With r²SCAN, we obtain for Ba(N3)Br (No. 11) a formation energy per atom of -0.94 eV atom⁻¹. Calculations on Pd3CuH4 (Pm-3m) with r²SCAN yield a magnetic moment per atom of 0.00 μB/atom. Calculations on cubic Li3Bi (Fm-3m) with r²SCAN+rVV10 yield a magnetic moment per atom of 0.00 μB/atom. Calculations on Ca4Au5Ge3 (Cm) with r²SCAN yield a magnetic moment per atom of 0.00 μB/atom. With learned potential, on a structure that it relaxed and DFT didn't, we obtain for the (111) surface plane of intermetallic PdInSn (No. 216) a MLIP adsorption energy of H (MLIP-relaxed structure, no DFT relaxation) of 0.13 eV, a MLIP adsorption energy of Cl (MLIP-relaxed structure, no DFT relaxation) of -0.89 eV and an E_ads of CH3 (MLIP energy and geometry, no DFT relaxation) of 0.68 eV. With r²SCAN, we obtain for LiScSi2O6 clinopyroxene (No. 15) a formation energy per atom of -3.17 eV atom⁻¹. Calculations on Ag2CuSn (I-4m2) with GGA-PBEsol yield an electrical resistivity at 300 K of 9.4 uOhm cm. With PET-OMAD-S (machine-learned potential), we obtain for a two-dimensional crystal of Ga2SeS (+1.5% biaxial strain in its plane) a lowest ω_opt(Γ) (< 0 if imaginary) of 55.42 cm^-1. Calculations on wurtz-stannite Li2CdGeO4 with r²SCAN+rVV10 yield a formation energy per atom of -1.97 eV atom⁻¹. With HSE, we obtain for Zn3O2S (No. 36) a magnetic moment per atom of 0.00 μB/atom. With r²SCAN+rVV10, we obtain for TlSbAs4S2 (No. 7) an average volume per atom of 25.3 Å3/atom. Calculations on PdPtCuBe (P4/nmm) with r²SCAN yield a phonon-limited electrical resistivity at 300 K in the lowest-resistivity direction of 4.91 uOhm cm, a ratio of the largest to the smallest principal resistivity of 1.11, an electrical resistivity due to phonon scattering at 77 K, calculated with Ziman's formula and the r2SCAN functional of 0.78 uOhm cm, a temperature coefficient of the phonon-limited resistivity at 300 K in r2SCAN of 0.381 % per K, a Drude relaxation time at 300 K (r2SCAN) of 24.9 fs and a Drude plasma frequency calculated with r2SCAN of 6.22 eV. With r²SCAN, we obtain for RbPt2HgTl (I-4m2) a magnetic moment per atom of 0.00 μB/atom. Calculations on ScHfF7 (scandium hafnium fluoride) (No. 105) (element: F, temperature: 800, vacancies: 0) with PET-MAD, by classical dynamics yield a decimal logarithm of the perfect-crystal fluorine-ion conductivity at 800 K (universal-potential molecular dynamics, estimate or upper limit) of -0.93 S/cm. With r²SCAN, we obtain for Na2Fe5O8 (sodium iron oxide) (No. 1) an average volume per atom of 13.4 Å3/atom. With r²SCAN, we obtain for K2CuOsO6 (potassium copper osmium oxide) (No. 139) a calculated density of 5.60 g/cc, an energy above the lowest-energy combination of other phases of 83 meV/atom and a cohesion energy of 4.35 eV atom⁻¹. With GGA-PBEsol, we obtain for HfTiBC (No. 26) (1 + 1 superlattice) an average volume per atom of 10.9 Å3/atom. Calculations on MgPt (P-6m2) (on the lattice of LiPt) with rSCAN yield a density of states within about 0.2 eV of the Fermi energy of 0.426 states/eV per atom and a Fermi velocity averaged over the Fermi surface of 8.643 10⁵ m/s. With r²SCAN+D3(BJ), we obtain for cubic perovskite BaSnO3 (at 20 GPa) an electron effective mass of 0.25 m₀. When BaSnO3 (cubic perovskite, Pm-3m) is measured, the electron mass is 0.19 m_e (doped, film, 300 K, FTIR free carrier absorption with Hall carrier concentration). With GGA-PBEsol, we obtain for Nb2CGa (P63/mmc) (on the lattice of Nb2CP) an electrical resistivity at 300 K of 18.3 uOhm cm. Calculations on ScAgSe2 (scandium silver selenide) (No. 164) (-0.75% biaxial strain in the (0001) plane) with AM05 yield an orientationally averaged effective hole mass (harmonic average) of 0.239 m₀, an elastic strain energy of 0.834 meV/atom and a direction-averaged in-plane stress σip (positive for tension) of -0.884 GPa. With PET-OMAD-S (machine-learned potential), we obtain for Nb7Au (Im-3m) a Voigt–Reuss–Hill shear modulus of 50.99 GPa, a VRH-averaged elastic modulus E of 138.6 GPa, an elastic stiffness coefficient c11 of 223.7 GPa, an elastic stiffness coefficient c12 of 134.1 GPa, an elastic stiffness coefficient c44 of 55.59 GPa and a highest Γ-point phonon frequency of the simulation cell of 216.5 cm^-1. Calculations on δ-Al3Ni2 (at 6 GPa) with GGA-PBEsol yield an average volume per atom of 13.0 Å3/atom. Calculations on zinc-blende AlAs (F-43m) (-0.8% uniaxial strain along [001]) with HSE06@PBE yield a calculated Eg of 2.02 eV. Experimentally, unstrained AlAs (F-43m) has a band gap of 2.16 eV (approximate). With PET-OMAD-S (machine-learned potential), we obtain for hexagonal close-packed Re (-1.2% biaxial strain in the (0001) plane) an elastic strain energy of 6.495 meV/atom and a direction-averaged in-plane stress σip (positive for tension) of -5.830 GPa. With LDA, we obtain for Zr2TiC3 (zirconium titanium carbide) (No. 164) a formation energy per atom of -0.90 eV atom⁻¹. Calculations on CuGaSTe (I212121) with PET-OMAD-S (machine-learned potential) yield an average volume per atom of 22.3 Å3/atom. With r²SCAN, we obtain for Na2CuAlAs2 (sodium copper aluminum arsenide) (No. 72) an average volume per atom of 19.4 Å3/atom. With r²SCAN, we obtain for Ca2CoO4 (calcium cobalt oxide) (No. 139) (remark: the magnetic order is undecided) a maximum atomic magnetic moment μ_max of 1.55 μB, a magnetization of 0.00 T, an absolute spin polarisation at the Fermi level of 0.0 % and an energy of the lowest non-ferromagnetic order relative to the ferromagnetic state of 0.0 meV per magnetic atom. With r²SCAN, we obtain for Na2ZnTiO4 (Pc) an average volume per atom of 13.7 Å3/atom. With r²SCAN, we obtain for KBiP2O7 (No. 63) a calculated density of 4.22 g/cc, an energy above the lowest-energy combination of other phases of 28 meV/atom and a cohesion energy of 4.93 eV atom⁻¹. Calculations on ReZn (P63/mmc) with r²SCAN yield an average volume per atom of 15.1 Å3/atom.